- AlIr3Pu2 (R-3m): r²SCAN EFG tensor eigenvalue V_zz for Al -2.53 ×10²¹ V/m², electric field gradient asymmetry η at the aluminum nucleus 0.23, magnitude of C_Q(Al) 8.96 MHz, frequency of the uppermost Al NQR line 2.66 MHz
- LuYO3 (C2), (21-1) surface, ending in 3 O over 3 O and 3 O, from the bulk band edges: r²SCAN conduction band minimum below the vacuum level 1.64 eV
- NaTl2InCl4 (P2/m): r2SCAN+rVV10 energy above hull (E_hull) 76 meV/atom, E_coh 3.05 eV atom⁻¹, density 4.86 g/cm3, ΔE_f with SOC -1.284 eV atom⁻¹
- TaZr2B6 (P6/mmm): r²SCAN formation energy from the elements -0.94 eV atom⁻¹
- SnIrRuIn (Imm2): HISS near-Fermi-level density of states (DOS, window half-width ≈ 0.4 eV) 0.300 states/eV per atom
- Al6AgNi2Co6 (Fmmm): N12 net spin moment 0.43 Bohr magnetons per atom
- LiMg3P3O11 (Pnma): r²SCAN atomic volume 11.0 Å³/atom; vs experimental value: volume 11.06 Å³/atom (298 K, diffraction)
- Sn2Rh2La (P4/nmm): PBEsol+SOC ħω_p 3.8 eV, root mean square electron velocity on the Fermi surface 0.42 ×10⁶ m/s, logarithmic average phonon frequency ω_log 8.7 meV, root-mean-square phonon energy ħω_2 weighted by electron–phonon coupling 12 meV, product λ⟨ω²⟩ of electron-phonon coupling strength and mean-square phonon energy 84 meV², energy below which phonons contribute 50% of the EPC constant λ 8.3 meV
- Mg2SrP2O8 (R-3): r²SCAN atomic volume 11.2 Å³/atom
- BiIn2Au8 (P-1): r²SCAN mean Bader effective charge Q_B of Au -0.30 e, mean Bader effective charge Q_B of In 0.88 e, mean Bader effective charge Q_B of Bi 0.67 e
- Ga4Mg4Sr (P42/nmc): r²SCAN resistivity × MFP, worst axis 62.8 ×10⁻¹⁶ Ω m²
- NiAs-type PtBi (P63/mmc): r2SCAN+rVV10 density 14.79 g/cm3, E_hull (compound itself excluded from the hull) -55 meV/atom, E_coh 4.60 eV atom⁻¹, D(E_F) 0.44 per eV per atom
- SnCaSc2O6 (R3): GGA-PBEsol atomic volume 12.3 Å³/atom
- hexagonal close-packed Ru, uniaxial strain ∥ [11-20]: -1.5%: r²SCAN lowest optical-branch frequency at the BZ center (negative for an imaginary mode) 194.5 cm⁻¹
- PtSrSb (P63/mmc): HSE near-Fermi-level density of states (DOS, window half-width ≈ 0.2 eV) 0.549 states/eV per atom
- Sc2Zr3Rh2 (C2/m): r²SCAN density of electronic states at ε_F 1.03 per eV per atom